Q: What does DFT (r2SCAN) give for HfIrPtZn [I-4m2]?
A: The field gradient's asymmetry (Hf) is 0.00, the field gradient Vzz (Zn) is -0.71 ×10²¹ V/m² and the field gradient's asymmetry (Zn) is 0.00.

Q: What does DFT (r2SCAN) give for CuInSn2 [R3m]?
A: The states at the Fermi level per eV per atom of its element (Cu 3d) is 0.070, the states at the Fermi level per eV per atom of its element (In 5s) is 0.12, the states at the Fermi level per eV per atom of its element (In 5p) is 0.26, the states at the Fermi level per eV per atom of its element (Sn 5s) is 0.051 and the states at the Fermi level per eV per atom of its element (Sn 5p) is 0.36.

Q: What does DFT (r2SCAN) give for Ca5Mg [P4/mmm, tetragonal]?
A: The colour CIELAB (L*) is 88, the colour CIELAB (a*) is -1, the colour CIELAB (b*) is 12 and the colour CIELAB (C*) is 12.

Task: estimate the DFT (r2SCAN) result for interstitial N in antifluorite Mg2Ge [Fm-3m].
Answer: volume that one added N atom takes up 8.9 Å³ and change of the cell's net moment with one N atom added 0.00 μB

Q: What does r2SCAN+rVV10 give for K3Ta2BS11 [Cc, monoclinic]?
A: The nearest neighbours (B–S) is 1.81 Å, the nearest neighbours (S–S) is 2.07 Å, the nearest neighbours (Ta–S) is 2.21 Å and the nearest neighbours (K–S) is 3.16 Å.

Q: What does DFT (r2SCAN) give for NiRu4Ir5 [P4/mmm, tetragonal]?
A: The interband ε2 (0.5 eV) is 216, the interband ε2 (0.75 eV) is 109, the interband ε2 (1 eV) is 66, the interband ε2 (1.25 eV) is 51, the interband ε2 (1.5 eV) is 46 and the interband ε2 (2 eV) is 40.

Task: estimate the r2SCAN+U result for Na2NiInF7 [Pnma, orthorhombic].
Answer: rms displacement along one axis at 0 K (Na) 0.071 Å, rms displacement along one axis at 0 K (Ni) 0.040 Å, rms displacement along one axis at 0 K (In) 0.035 Å and rms displacement along one axis at 0 K (F) 0.065 Å

Task: estimate the DFT (r2SCAN) result for La5YGe4 [Cc, monoclinic] (remark: the magnetic order is undecided).
Answer: largest atomic moment 0.16 μB, magnetisation 0.03 T and size of the spin polarisation at Fermi level 12 %

Q: What does r2SCAN+rVV10 with HSE06 band edges give for R-3m KLaO2(0001) on P63/m Si3N4(0001)?
A: The valence offset (film less substrate) is -0.97 eV and the conduction offset (film less substrate) is -1.63 eV.

Q: What does r2SCAN+rVV10 give for C5H5AuClOP [Fdd2, orthorhombic]?
A: The energy above hull is 246 meV/atom, the cohesive energy is 4.60 eV/atom, the density is 3.33 g/cm³ and the formation energy with spin-orbit coupling is -0.191 eV/atom.

Q: What does DFT (r2SCAN) give for Hf3AlN [Cmcm, orthorhombic] (at 300 K)?
A: The median free path (heat carriers) is 73 nm, the median speed (heat carriers) is 2.0 km/s and the median lifetime (heat carriers) is 42 ps.

Task: estimate the r2SCAN+rVV10 result for ZrCoNi2P [Cmce, orthorhombic] (remark: the magnetic order is undecided).
Answer: largest atomic moment 0.51 μB, magnetisation 0.08 T, size of the spin polarisation at Fermi level 27 % and lead of parallel spins over the best other order 2 meV per magnetic atom

Task: estimate the r2SCAN+rVV10 shifted to the HSE06 gap result for Li3YTe3 [R-3, rhombohedral].
Answer: refractive index at long wavelengths 2.45, electronic permittivity 6.00, refractive index at 589 nm 2.68, birefringence at long wavelengths 0.016, birefringence at 589 nm 0.031 and onset of direct absorption at 1 per μm 2.98 eV

Task: estimate the r2SCAN+rVV10 result for CsGdTeS [P-6m2, hexagonal].
Answer: calculated least direct gap 1.53 eV and calculated band gap with spin-orbit coupling 1.32 eV

Task: estimate the r2SCAN + spin-orbit coupling result for Ba2Cu2O5 [Pna21] (remark: The undoped crystal's own electrons and holes change the coefficient by 10 μV/K or more up to 10¹⁹ per cm³ at 900 K, and the second set's often at heavier doping and lower temperature too. Those values, of which some even have their sign reversed, hang on the gap, and on giving electrons and holes the same relaxation time. r2SCAN usually makes a gap too narrow; The holes are so heavy that they may hop rather than move in bands, which the calculation assumes).
Answer: undoped conductivity over relaxation time (900 K) 0.0033 ×10¹⁸ per Ω m s

Q: What does r2SCAN+rVV10 give for Rb2ZnBr4 (rubidium zinc bromide) [Pnma, orthorhombic]?
A: The nearest neighbours (Zn–Br) is 2.39 Å and the nearest neighbours (Rb–Br) is 3.40 Å.

Q: What does r2SCAN+U give for a neutral calcium monovacancy in Ca2MnCrO6 [P-1, triclinic] (site 2i at 0.01 0.54 0.25, Ca-rich)?
A: The defect formation energy is 8.7 eV.

Task: estimate the DFT (r2SCAN) result for V2FePtN [P4/mmm, tetragonal].
Answer: electrons per atom (filled shells, N 2p) 4.2 and band centre from the Fermi level (filled shells, N 2p) -6.43 eV

Q: What does r2SCAN+rVV10 give for SrSi2B2O8 [P-1, triclinic]?
A: The volume is 9 Å³/atom.
As measured, SrSi2B2O8 (Pnma) has a volume of 11.08 Å³/atom (diffraction).

Q: What does r2SCAN with HSE06 band edges give for F on S's site in NaBS2 [R-3c] (site 18e at 0.24 0 0.25)?
A: The transition level above valence band (+1/0) is 2.52 eV and the transition level below conduction band (+1/0) is 0.98 eV.

Q: What does DFT (r2SCAN) give for Pt3Ga [I4/mcm, tetragonal]?
A: The reflectance (450 nm) is 62 %, the reflectance (550 nm) is 61 %, the reflectance (633 nm) is 59 % and the reflectance (650 nm) is 58 %.

Task: estimate the DFT (PBEsol) result for ordered K2S0.5Se0.5 [R-3m, rhombohedral].
Answer: static permittivity 6

Task: estimate the r2SCAN + spin-orbit coupling result for hole-type charge carriers in MgB9N [R-3m, rhombohedral].
Answer: highest power factor over relaxation time (300 K) 16 ×10¹⁰ W/(m K² s), highest power factor over relaxation time (600 K) 41 ×10¹⁰ W/(m K² s) and highest power factor over relaxation time (900 K) 59 ×10¹⁰ W/(m K² s)

Task: estimate the SevenNet-0 (machine-learned potential) result for TaPt8 [I4/mmm, tetragonal].
Answer: shear modulus (Hill average) 39.79 GPa, Young's modulus (Hill average) 113.0 GPa, elastic constant C11 291.0 GPa, elastic constant C12 206.7 GPa, elastic constant C13 213.6 GPa and elastic constant C33 265.6 GPa